When orthorhombic Hg2 Pr1 Rh2 Tl5 in Amm2, no. 38 is calculated with a learned potential, quasi-harmonic to first order, on a structure that the potential relaxed and DFT didn't, the mean linear thermal expansion at 300 K by a learned potential is 21.4 10⁻⁶/K, the mean Grüneisen parameter at 300 K by a learned potential is 2.55, the thermal pressure coefficient at 300 K by a learned potential is 4.74 MPa/K, the thermal expansion along a at 300 K by a learned potential is 17.0 10⁻⁶/K, the thermal expansion along b at 300 K by a learned potential is 21.3 10⁻⁶/K and the thermal expansion along c at 300 K by a learned potential is 26.0 10⁻⁶/K. We ran PET-OMat, quasi-harmonic to first order, on a structure that the potential relaxed and DFT didn't on hexagonal Au1 Cd1 Yb1 in P-62m, no. 189 and found that its mean linear thermal expansion at 300 K by a learned potential is 13.2 10⁻⁶/K, its thermal expansion along a at 300 K by a learned potential is 18.2 10⁻⁶/K, its thermal expansion along b at 300 K by a learned potential is 18.2 10⁻⁶/K and its thermal expansion along c at 300 K by a learned potential is 3.3 10⁻⁶/K. When cubic Ge1 Ni1 Zn1 in F-43m, no. 216 is calculated with a learned potential, quasi-harmonic to first order, on a structure that the potential relaxed and DFT didn't, the mean linear thermal expansion at 300 K by a learned potential is 13.3 10⁻⁶/K, the mean linear thermal expansion from 300 to 1000 K by a learned potential is 13.9 10⁻⁶/K, the mean Grüneisen parameter at 300 K by a learned potential is 1.75, the thermal pressure coefficient at 300 K by a learned potential is 4.64 MPa/K, the thermal expansion along a at 300 K by a learned potential is 13.3 10⁻⁶/K and the thermal expansion along b at 300 K by a learned potential is 13.3 10⁻⁶/K. We ran a learned potential, quasi-harmonic to first order, on a structure that the potential relaxed and DFT didn't on cubic La1 Mg1 Rh2 in Fm-3m, no. 225 and found that its mean linear thermal expansion at 300 K by a learned potential is 12.1 10⁻⁶/K, its mean linear thermal expansion from 300 to 1000 K by a learned potential is 12.5 10⁻⁶/K, its mean Grüneisen parameter at 300 K by a learned potential is 1.76, its thermal pressure coefficient at 300 K by a learned potential is 3.73 MPa/K, its thermal expansion along a at 300 K by a learned potential is 12.1 10⁻⁶/K and its thermal expansion along b at 300 K by a learned potential is 12.1 10⁻⁶/K. We ran PET-OMat, quasi-harmonic to first order (on a structure that the potential relaxed and DFT didn't) on tetragonal RbCrF$_3$ perovskite and found that its mean linear thermal expansion at 300 K by a learned potential is 39.3 10⁻⁶/K, its thermal expansion along a at 300 K by a learned potential is 58.2 10⁻⁶/K, its thermal expansion along b at 300 K by a learned potential is 58.2 10⁻⁶/K and its thermal expansion along c at 300 K by a learned potential is 1.6 10⁻⁶/K. We ran a learned potential, quasi-harmonic to first order, on a structure that the potential relaxed and DFT didn't on rock-salt MnO in Fm-3m and found that its mean linear thermal expansion at 300 K by a learned potential is 11.6 10⁻⁶/K, its mean linear thermal expansion from 300 to 1000 K by a learned potential is 13.0 10⁻⁶/K, its mean Grüneisen parameter at 300 K by a learned potential is 1.71, its thermal pressure coefficient at 300 K by a learned potential is 5.53 MPa/K, its thermal expansion along a at 300 K by a learned potential is 11.6 10⁻⁶/K and its thermal expansion along b at 300 K by a learned potential is 11.6 10⁻⁶/K. Experiment gives it a linear thermal expansion coefficient of 14.1 10⁻⁶/K (NaCl type, mean coefficient on heating, labelled alpha-1000), a Grüneisen parameter of 1.498 (rock salt, 296 K, pulse ultrasonics) and a linear thermal expansion coefficient of 13.3 10⁻⁶/K (298 K, synchrotron powder XRD). We ran PET-OMAD, quasi-harmonic to first order (on a structure that the potential relaxed and DFT didn't) on Ca2AuSb in Fm-3m and found that its mean linear thermal expansion at 300 K by a learned potential is 24.3 10⁻⁶/K, its mean Grüneisen parameter at 300 K by a learned potential is 2.17, its thermal expansion along a at 300 K by a learned potential is 24.3 10⁻⁶/K, its thermal expansion along b at 300 K by a learned potential is 24.3 10⁻⁶/K and its thermal expansion along c at 300 K by a learned potential is 24.3 10⁻⁶/K. When hexagonal Al3 B1 Nb2 Zr3 in P6$_3$/mcm, no. 193 is calculated with a learned potential, quasi-harmonic to first order, on a structure that the potential relaxed and DFT didn't, the mean linear thermal expansion at 300 K by a learned potential is 6.8 10⁻⁶/K, the mean linear thermal expansion from 300 to 1000 K by a learned potential is 7.4 10⁻⁶/K, the mean Grüneisen parameter at 300 K by a learned potential is 1.30, the thermal pressure coefficient at 300 K by a learned potential is 2.73 MPa/K, the thermal expansion along a at 300 K by a learned potential is 6.1 10⁻⁶/K and the thermal expansion along b at 300 K by a learned potential is 6.1 10⁻⁶/K.